DFT results

fcc metallic lithium; GGA-PBEsol; density of states within about 0.2 eV of the Fermi level 0.496 states/eV per atom; mean Fermi velocity 7.966 10⁵ m/s; Drude plasma energy (mean over directions) 6.649 eV; resistivity times mean free path, ρλ (mean over directions) 9.340 10⁻¹⁶ Ω m² [experiment: Li (Im-3m): plasma energy = 6.4 eV (Drude fit to optical data)]
CuIr (P4/mmm); GGA-PBEsol; density of states within about 0.2 eV of the Fermi level 1.517 states/eV per atom; shear modulus (Hill average) 81.36 GPa; Young's modulus (Hill average) 221.0 GPa; elastic constant C12 209.4 GPa; elastic constant C13 226.2 GPa; elastic constant C33 267.1 GPa
palladium, [110]–[001] shear strain: +2.25%; r²SCAN; density of states within about 0.2 eV of the Fermi level 2.027 states/eV per atom; mean Fermi velocity 2.943 10⁵ m/s; Drude plasma energy (mean over directions) 7.339 eV; resistivity times mean free path, ρλ (mean over directions) 4.401 10⁻¹⁶ Ω m²; energy relative to the unstrained cell 1.353 meV/atom; shear stress 1.401 GPa [experiment: unstrained Pd (Fm-3m): plasma energy = 5.46 eV (Drude fit by eye to infrared optical constants)]
rock salt yttrium monosulfide, ε_biax = -0.8% in the (001) plane; GGA-PBEsol; density of states within about 0.2 eV of the Fermi level 0.428 states/eV per atom; mean Fermi velocity 9.117 10⁵ m/s; Drude plasma energy (mean over directions) 7.058 eV; Drude plasma energy (in the basal plane) 7.083 eV; Drude plasma energy (along c) 7.006 eV; resistivity times mean free path, ρλ (mean over directions) 9.595 10⁻¹⁶ Ω m²
iridium, pressurized to 2.5 GPa; GGA-PBE; density of states within about 0.2 eV of the Fermi level 0.949 states/eV per atom; mean Fermi velocity 7.656 10⁵ m/s; Drude plasma energy (mean over directions) 10.44 eV; resistivity times mean free path, ρλ (mean over directions) 3.729 10⁻¹⁶ Ω m² [experiment: Ir (Fm-3m): product of resistivity and mean free path = 3.8 10⁻¹⁶ Ω m² (film, 295 K, by Fuchs' model, Fuchs-Sondheimer fit of resistivity against thickness)]
Pd2AuCuSn (P3m1); GGA-PBE; density of states within about 0.2 eV of the Fermi level 0.428 states/eV per atom
elemental silver; SCAN; density of states within about 0.2 eV of the Fermi level 0.255 states/eV per atom; mean Fermi velocity 14.75 10⁵ m/s
iridium dioxide (P4₂/mnm), ε_biax = -2.25% in the (100) plane; r²SCAN; density of states within about 0.2 eV of the Fermi level 0.477 states/eV per atom; Drude plasma energy (mean over directions) 3.947 eV; resistivity times mean free path, ρλ (mean over directions) 11.79 10⁻¹⁶ Ω m²; energy relative to the unstrained cell 11.94 meV/atom; mean in-plane stress, positive in tension -7.971 GPa
MoIrCo₂ (P4/mmm); GGA-PBEsol; density of states within about 0.2 eV of the Fermi level 0.879 states/eV per atom; mean Fermi velocity 2.869 10⁵ m/s; spin polarisation near the Fermi level 9.71 %; shear modulus (Hill average) 168.2 GPa; Young's modulus (Hill average) 427.5 GPa; elastic constant C11 487.6 GPa
B2 ScRu (Pm-3m), -0.5% biaxial strain in the (001) plane; GGA-PBE; density of states within about 0.2 eV of the Fermi level 0.934 states/eV per atom; mean Fermi velocity 5.157 10⁵ m/s; energy relative to the unstrained cell 0.630 meV/atom; mean in-plane stress, positive in tension -1.289 GPa
Nb₂HfCN₂ (I4/mmm); GGA-PBE; density of states within about 0.2 eV of the Fermi level 0.397 states/eV per atom
LuAu2 (I4/mmm); GGA-PBE; density of states within about 0.2 eV of the Fermi level 0.328 states/eV per atom; mean Fermi velocity 7.249 10⁵ m/s
AuInSb (P4/nmm); DFT-LDA (remark: doubtful); density of states within about 0.2 eV of the Fermi level 0.358 states/eV per atom
WGeC2 (P3m1); GGA-PBEsol; density of states within about 0.2 eV of the Fermi level 0.230 states/eV per atom; mean Fermi velocity 5.344 10⁵ m/s; shear modulus (Hill average) 95.29 GPa; Young's modulus (Hill average) 247.7 GPa; elastic constant C11 354.1 GPa; elastic constant C12 124.5 GPa
ZrSeTe (P3m1), sheet, 4 layers; BLYP; density of states within about 0.2 eV of the Fermi level 0.242 states/eV per atom
SrSn₂Sb₂ (P-3m1), lattice fixed to that of SrZn₂Sb₂; GGA-PBEsol; density of states within about 0.2 eV of the Fermi level 0.388 states/eV per atom; Drude plasma energy (mean over directions) 4.209 eV; Drude plasma energy (in the basal plane) 3.689 eV; Drude plasma energy (along c) 5.092 eV; resistivity times mean free path, ρλ (mean over directions) 20.48 10⁻¹⁶ Ω m²; resistivity times mean free path, ρλ (in the basal plane) 25.52 10⁻¹⁶ Ω m²
HfNbCN (R3m); r²SCAN; density of states within about 0.2 eV of the Fermi level 0.314 states/eV per atom; mean Fermi velocity 6.917 10⁵ m/s
δ-titanium dihydride, pressurized to 6 GPa; GGA-PBEsol; density of states within about 0.2 eV of the Fermi level 0.541 states/eV per atom; mean Fermi velocity 2.001 10⁵ m/s; Drude plasma energy (mean over directions) 3.039 eV; resistivity times mean free path, ρλ (mean over directions) 10.43 10⁻¹⁶ Ω m²
ZrTaAl₂ (P4/mmm); DFT-LDA; density of states within about 0.2 eV of the Fermi level 0.542 states/eV per atom
molybdenum phosphide (P-6m2), pressurized to 8 GPa; r²SCAN; density of states within about 0.2 eV of the Fermi level 0.355 states/eV per atom; mean Fermi velocity 6.619 10⁵ m/s
L10 PtZn, pressurized to 2.5 GPa; PBEsol+SOC; density of states within about 0.2 eV of the Fermi level 0.217 states/eV per atom; mean Fermi velocity 10.94 10⁵ m/s
yttrium monotelluride (Fm-3m), lattice fixed to that of LaTe; LAK; density of states within about 0.2 eV of the Fermi level 0.762 states/eV per atom; mean Fermi velocity 6.352 10⁵ m/s
HfTaNbC₃ (I4mm); MS2; density of states within about 0.2 eV of the Fermi level 0.302 states/eV per atom
fluorite-type AuGa₂, lattice fixed to that of AuAl₂; r²SCAN; density of states within about 0.2 eV of the Fermi level 0.275 states/eV per atom; mean Fermi velocity 11.69 10⁵ m/s; Drude plasma energy (mean over directions) 7.808 eV; resistivity times mean free path, ρλ (mean over directions) 11.04 10⁻¹⁶ Ω m²
NbVN₂ (P-6m2); r²SCAN; density of states within about 0.2 eV of the Fermi level 0.114 states/eV per atom
TaWGe (P3m1); vdW-DF-cx; density of states within about 0.2 eV of the Fermi level 0.543 states/eV per atom; mean Fermi velocity 4.705 10⁵ m/s
CaCu5 (P6/mmm), on the lattice of YCu5; GGA-PBEsol; density of states within about 0.2 eV of the Fermi level 0.428 states/eV per atom; Drude plasma energy (mean over directions) 6.668 eV; Drude plasma energy (in the basal plane) 5.756 eV; Drude plasma energy (along c) 8.192 eV; resistivity times mean free path, ρλ (mean over directions) 8.944 10⁻¹⁶ Ω m²; resistivity times mean free path, ρλ (in the basal plane) 11.18 10⁻¹⁶ Ω m²
AgCuSn₂ (P3m1); revPBE+D3(BJ); density of states within about 0.2 eV of the Fermi level 0.449 states/eV per atom
Hf₂Ge (I4/mcm); r²SCAN (remark: doubtful: the k-mesh, or the interpolation on it, may be too coarse); density of states within about 0.2 eV of the Fermi level 0.325 states/eV per atom
TiRhIrAl (P4mm), lattice fixed to that of TiRhCoAl; GGA-PBEsol; density of states within about 0.2 eV of the Fermi level 0.785 states/eV per atom; mean Fermi velocity 3.074 10⁵ m/s; Drude plasma energy (mean over directions) 4.374 eV; Drude plasma energy (in the basal plane) 5.074 eV; Drude plasma energy (along c) 2.429 eV; resistivity times mean free path, ρλ (mean over directions) 10.19 10⁻¹⁶ Ω m²
TiCu (P4/nmm), lattice fixed to that of TiAu; BLYP+SOC; density of states within about 0.2 eV of the Fermi level 0.720 states/eV per atom; mean Fermi velocity 3.187 10⁵ m/s
NiAs-type NiTe (P63/mmc); DFT-LDA; density of states within about 0.2 eV of the Fermi level 0.611 states/eV per atom; mean Fermi velocity 4.824 10⁵ m/s